Calculated properties

PET-MAD-S 1.6+D3(BJ) (machine-learned potential) gives ZnGeN2 in R-3m (-1.2% biaxial strain in the (0001) plane) a lowest Γ-point phonon frequency excluding acoustic modes (imaginary reported as negative) of 113.8 cm⁻¹, a lattice thermal conductivity (κ<sub>xx</sub> + κ<sub>yy</sub> + κ<sub>zz</sub>)/3 at 300 K of 9.092 W/mK, a lattice contribution to the thermal conductivity normal to the c axis at 300 K of 10.29 W/mK, a lattice thermal conductivity in the c direction at 300 K of 6.698 W/mK and a direction-averaged lattice contribution to the thermal conductivity at 300 K with every element isotopically pure of 9.308 W/mK.
PBEsol gives YScAl<sub>2</sub>N<sub>4</sub> in No. 166 a lowest Γ-point phonon frequency excluding acoustic modes (imaginary reported as negative) of 110.1 cm⁻¹, an average high-frequency dielectric constant of 8.315 and a long-wavelength index of refraction (isotropic average) of 2.884.
LDA gives α-NiS in P63/mmc a lowest Γ-point phonon frequency excluding acoustic modes (imaginary reported as negative) of 101.3 cm⁻¹.
Stillinger-Weber (force field) gives Zn2SSe in P3m1 (+0.8% biaxial strain in the (0001) plane) a lowest Γ-point phonon frequency excluding acoustic modes (imaginary reported as negative) of 97.97 cm⁻¹.
PBEsol gives 3C-SiC in F-43m (+1.2% uniaxial strain along [110]) a lowest Γ-point phonon frequency excluding acoustic modes (imaginary reported as negative) of 774.5 cm⁻¹.
PBEsol gives GaAl<sub>2</sub>Sb<sub>2</sub>As in No. 119 a lowest Γ-point phonon frequency excluding acoustic modes (imaginary reported as negative) of 54.76 cm⁻¹, a lattice thermal conductivity (κ<sub>xx</sub> + κ<sub>yy</sub> + κ<sub>zz</sub>)/3 at 300 K of 20.80 W/mK, a lattice contribution to the thermal conductivity normal to the c axis at 300 K of 23.93 W/mK and a direction-averaged lattice contribution to the thermal conductivity at 300 K with every element isotopically pure of 21.13 W/mK.
PBEsol gives α-lithium antimonide a lowest Γ-point phonon frequency excluding acoustic modes (imaginary reported as negative) of 54.77 cm⁻¹.
LDA predicts that a two-dimensional crystal of Bi<sub>2</sub>Te<sub>3</sub> (bismuth telluride) (in-plane strain: +1.5%, biaxial) has a lowest Γ-point phonon frequency excluding acoustic modes (imaginary reported as negative) of 40.47 cm⁻¹.
PBEsol gives Mg6S2Se3Te in P3m1 a lowest Γ-point phonon frequency excluding acoustic modes (imaginary reported as negative) of 25.94 cm⁻¹, an average high-frequency dielectric constant of 4.765 and a long-wavelength index of refraction (isotropic average) of 2.183.
PET-OMat-S (machine-learned potential) gives ordered Cd<sub>0.5</sub>Zn<sub>0.5</sub>S in No. 160 a lowest Γ-point phonon frequency excluding acoustic modes (imaginary reported as negative) of 55.15 cm⁻¹.
PET-OMat-S (machine-learned potential) predicts that Ti<sub>2</sub>PtAl in No. 139 has a lowest Γ-point phonon frequency excluding acoustic modes (imaginary reported as negative) of 123.4 cm⁻¹.
Tersoff (force field) gives ordered Ge<sub>0.25</sub>Si<sub>0.75</sub> in No. 160 (+0.75% (0001) biaxial strain) a lowest Γ-point phonon frequency excluding acoustic modes (imaginary reported as negative) of 142.4 cm⁻¹.
PET-OMat-S (machine-learned potential) gives TiTaAl2 in Pmmm a lowest Γ-point phonon frequency excluding acoustic modes (imaginary reported as negative) of 90.81 cm⁻¹.
Experimentally, ScNiSb (F-43m) has a thermal conductivity of 8.1 W/(m K) (295 K, measured total). PBEsol gives half-Heusler ScNiSb a lowest Γ-point phonon frequency excluding acoustic modes (imaginary reported as negative) of 204.7 cm⁻¹, a lattice thermal conductivity (κ<sub>xx</sub> + κ<sub>yy</sub> + κ<sub>zz</sub>)/3 at 300 K of 15.29 W/mK and a direction-averaged lattice contribution to the thermal conductivity at 300 K with every element isotopically pure of 15.77 W/mK.
PBEsol predicts that ordered Ga<sub>0.5</sub>Al<sub>0.5</sub>N in No. 160 (P = 4.5 GPa) has a lowest Γ-point phonon frequency excluding acoustic modes (imaginary reported as negative) of 174.3 cm⁻¹, a lattice thermal conductivity (κ<sub>xx</sub> + κ<sub>yy</sub> + κ<sub>zz</sub>)/3 at 300 K of 162.1 W/mK, a lattice contribution to the thermal conductivity normal to the c axis at 300 K of 182.3 W/mK, a lattice thermal conductivity in the c direction at 300 K of 121.5 W/mK and a direction-averaged lattice contribution to the thermal conductivity at 300 K with every element isotopically pure of 178.4 W/mK.
PET-OMAD-S (machine-learned potential) gives ordered W<sub>0.5</sub>Mo<sub>0.5</sub>O<sub>2</sub> in No. 65 a lowest Γ-point phonon frequency excluding acoustic modes (imaginary reported as negative) of 134.1 cm⁻¹.
PET-MAD-S 1.6 (machine-learned potential) gives Ge<sub>5</sub>C<sub>3</sub> in No. 6 a lowest Γ-point phonon frequency excluding acoustic modes (imaginary reported as negative) of 100.2 cm⁻¹.
r²SCAN predicts that WCu2Pt in P4/mmm has a lowest Γ-point phonon frequency excluding acoustic modes (imaginary reported as negative) of 56.18 cm⁻¹.
SevenNet-l3i5 (machine-learned potential) gives MnFePt<sub>6</sub> in No. 123 a lowest Γ-point phonon frequency excluding acoustic modes (imaginary reported as negative) of 72.35 cm⁻¹.
PET-MAD-S 1.6+D3(BJ) (machine-learned potential) predicts that gamma-gallium selenide ((0001) plane strained biaxially by +3%, remaining dimensions unchanged) has a lowest Γ-point phonon frequency excluding acoustic modes (imaginary reported as negative) of 56.09 cm⁻¹.
CHGNet 0.3.0 (machine-learned potential) predicts that tetragonal hafnium oxide (+1% (001) biaxial strain) has a lowest Γ-point phonon frequency excluding acoustic modes (imaginary reported as negative) of 35.71 cm⁻¹.
PET-OMat-S (machine-learned potential) gives ordered SrW<sub>0.5</sub>Mo<sub>0.5</sub>O<sub>3</sub> in No. 225 a lowest Γ-point phonon frequency excluding acoustic modes (imaginary reported as negative) of -162.7 cm⁻¹.
PBEsol gives CaYGeH in No. 187 a lowest Γ-point phonon frequency excluding acoustic modes (imaginary reported as negative) of -53.32 cm⁻¹.
SevenNet-0 (machine-learned potential) predicts that AgCuAl<sub>3</sub> in No. 156 has a lowest Γ-point phonon frequency excluding acoustic modes (imaginary reported as negative) of 71.93 cm⁻¹.